## SrCuBi in P-6m2, Te substituting for Bi, 1 in 8
optB88-vdW results
average DOS within approximately ±0.4 eV of the Fermi level: 0.282 states/eV per atom

## TbRhSn in No. 189
r2SCAN results
ε<sub>2</sub>^inter(3 eV): 14
ε<sub>2</sub>^inter(5 eV): 9.1

## NaLi<sub>2</sub>LaP<sub>2</sub> in No. 164, at 300 K
r2SCAN results
lattice thermal conductivity along the a axis: 3.4 W/mK
lattice contribution to the b-axis thermal conductivity: 3.4 W/mK
c-axis lattice thermal conductivity: 1.8 W/mK

## Ti3SnO8 in Immm, electrons
HSE06 + spin-orbit coupling results
largest ratio of power factor to scattering time at 300 K: 11 ×10¹⁰ W/(m K² s)
largest ratio of power factor to scattering time at 600 K: 34 ×10¹⁰ W/(m K² s)
largest ratio of power factor to scattering time at 900 K: 55 ×10¹⁰ W/(m K² s)

## Mg2InPN4 in Pmn21, In on N's site, site 4b at 0.21 0.82 0.1, in equilibrium with the phases into which the crystal would decompose
r²SCAN with HSE06 band edges results
remark: further charges may be stable
formation energy for E<sub>F</sub> in the middle of the band gap: 5.94 eV

## SrAgP in No. 187
r2SCAN results
strontium 4d density of states at the Fermi energy per eV per strontium atom: 0.13
silver 4d density of states at the Fermi energy per eV per silver atom: 0.016
phosphorus 3p density of states at the Fermi energy per eV per phosphorus atom: 0.068

## Mn<sub>3</sub>C<sub>2</sub>N in No. 187, double counting: fixed, bands: pbesol, kelvin: 600
PBEsol+DMFT at 600 K with a fixed double counting, paramagnetic results
charge gap of the paramagnetic DMFT solution: 0.0 eV
ratio of the DMFT effective mass to the band mass: 1.52
DMFT Sommerfeld coefficient C<sub>el</sub>/T per formula unit: 11.4 mJ/(mol K²)
DMFT long-time local moment along one axis in the paramagnetic state, maximum over sites: 0.45 μ_B
largest DMFT instantaneous on-site magnetic moment (z component): 2.05 μ_B

## P42/m PdS(101) on Pm-3m LaAlO3(110)
r²SCAN+rVV10 results
separation work: 1.03 J m⁻²
shortest interfacial contact distance: 2.01 Å
potential step due to the interface dipole: 1.14 eV

## Fe2PdSb6 in Pnnm, double counting: fixed, bands: r2scan, kelvin: 600
r²SCAN+DMFT at 600 K with a fixed double counting results
spectral weight on magnetic ions normalised to the total at the poorer edge of the DMFT energy gap, assigned 0 if there is no gap or a broad band sets it: 0.00 %

## SrTeO<sub>3</sub> in No. 14
PBEsol results
directional harmonic mean hole mass ⟨1/m<sub>h</sub>*⟩⁻¹: 3.921 mₑ

## Cs<sub>6</sub>AlAs<sub>3</sub> in No. 11
HSE06 results
calculated smallest direct gap: 1.49 eV
calculated electronic band gap E<sub>g</sub> with SOC included: 1.38 eV

## TaCoRuIr in No. 47
r2SCAN results
real dielectric function ε<sub>1</sub>(633 nm): 13
imaginary part of the dielectric constant at a wavelength of 633 nm: 34

## Li<sub>5</sub>BO<sub>4</sub>(010) surface in No. 61
r2SCAN results
surface formation energy: 0.73 J m⁻²

## Ba2IrO4 in I4/mmm, neutral Ir vacancy, Ir-rich
r2SCAN results
E<sub>f</sub> (unrelaxed): 3.87 eV
change in total magnetization: 5 μ_B

## EuLaZn<sub>3</sub>In in No. 156
r2SCAN results
calculated band gap: 0.00 eV

## ordered In<sub>0.75</sub>Ga<sub>0.25</sub>Sb in No. 121
HSE06 results
effective mass of electrons: 0.02 mₑ

## hexagonal BN (0001)/hexagonal CdS (11-20) interface
r²SCAN+rVV10 results
separation work: 0.249 J m⁻²
shortest interfacial contact distance: 3.25 Å
potential step due to the interface dipole: -0.230 eV

## hexagonal GaS
rev-vdW-DF2 results
ρ<sub>calc</sub>: 3.85 g/cm³
formation energy ΔE<sub>cp</sub> relative to the most competing phases: -91 meV per atom
experiment: density = 3.86 g/cm³ (298 K)

## Y3ONS2 in C2/m, P on S's site, site 4i at 0.36 0 0.53
r²SCAN with HSE06 band edges results
zero-phonon transition energy for electron capture by the q = 0 defect: 2.05 eV
relaxation energy for electron capture in charge state 0: 0.52 eV
average phonon energy for electron capture in charge state 0: 38 meV
S (Huang–Rhys, lower bound) for e⁻ capture at q = 0: 13.6
luminescence band maximum for radiative capture of an electron by the defect with charge 0: 1.53 eV

## alpha2-Ti<sub>3</sub>Al
r²SCAN+rVV10 results
bulk modulus: 123 GPa
experiment: bulk modulus = 113 GPa

## FrNiVF6 in Imma
r²SCAN+U results
ΔE<sub>f</sub>: -2.93 eV atom⁻¹

## La<sub>2</sub>ZnGa in No. 123
r2SCAN results
shear modulus: 25.7 GPa
Young's modulus: 65.9 GPa
Poisson's ratio: 0.28
ρ<sub>calc</sub>: 6.42 g/cm³
bulk modulus B: 50.9 GPa
universal anisotropy index (5G_V/G<sub>R</sub> + K<sub>V</sub>/K<sub>R</sub> − 6): 0.75

## Cs<sub>3</sub>Sn<sub>2</sub>I<sub>2</sub>Cl<sub>5</sub> in No. 139
r²SCAN+rVV10 results
d<sub>NN</sub>(Sn–Cl): 2.77 Å
d<sub>NN</sub>(Sn–I): 3.16 Å
d<sub>NN</sub>(Cs–Cl): 3.70 Å

## beta-Li<sub>3</sub>TaO<sub>4</sub>, Ta-on-Li antisite defect (Ta<sub>Li</sub>), site 8f at 0.04 0.1 0.13
r²SCAN with HSE06 band edges results
remark: further charges may be stable
trap level E<sub>t</sub> − E<sub>v</sub> (3−/4−): 5.85 eV

## In2PuO6 in P42/mnm
r2SCAN results
effective valence band density of states (300 K): 5.2e+20 per cm³
ΔE to next VB (same spin): 0.00 eV
energy separation between the spin-up and spin-down valence-band maxima: 0.77 eV

## MgBeC in P4/nmm
r²SCAN+rVV10 results
magnetic moment per atom: 0.00 μB per atom

## BaLa<sub>4</sub>Ag<sub>5</sub> in No. 123
r²SCAN with the coupling to phonons results
γ (r2SCAN, with SOC correction if any): 30.06 mJ/(mol K²)

## CaSc<sub>3</sub>Cu<sub>8</sub> in No. 156
r2SCAN results
volume: 15.2 Å³/atom

## wurtzite MnO in No. 186
r²SCAN+U results
phonon cutoff frequency: 541 cm-1
frequency of the highest longitudinal optical (LO) mode at the Γ point: 541 cm-1
phonon band center: 294 cm-1
equivalent Debye temperature for the first phonon frequency moment: 565 K
width of the largest phonon bandgap: 113 cm-1
zero-point vibrational energy: 54.8 meV per atom
experiment: MnO (Fm-3m): zone-centre LO phonon = 552 cm⁻¹ (infrared reflectivity oscillator fit), Debye temperature = 534 K (300 K, from elastic constants)

## Ba<sub>3</sub>Nb<sub>2</sub>O<sub>2</sub>(PO<sub>4</sub>)<sub>4</sub> in No. 2, K replacing Ba (K<sub>Ba</sub>), site 2i at 0.51 0.77 0.41
HSE06 results
remark: further charges may be stable
trap level E<sub>t</sub> − E<sub>v</sub> (0/−): 0.75 eV
trap depth E<sub>c</sub> − E<sub>t</sub> (0/−): 4.15 eV

## AgBiZnF6 in P-31c
r²SCAN shifted to the HSE06 gap + spin-orbit coupling results
long-wavelength refractive index: 1.68
ε<sub>∞</sub>: 2.81
refractive index at 589 nm: 1.71
long-wavelength birefringence: 0.064
birefringence (λ = 589 nm): 0.066
V<sub>d</sub>: 32

## Ca<sub>4</sub>MgTe<sub>4</sub>S in No. 71
r2SCAN results
remark: doubtful
effective mass of electrons: 0.41 mₑ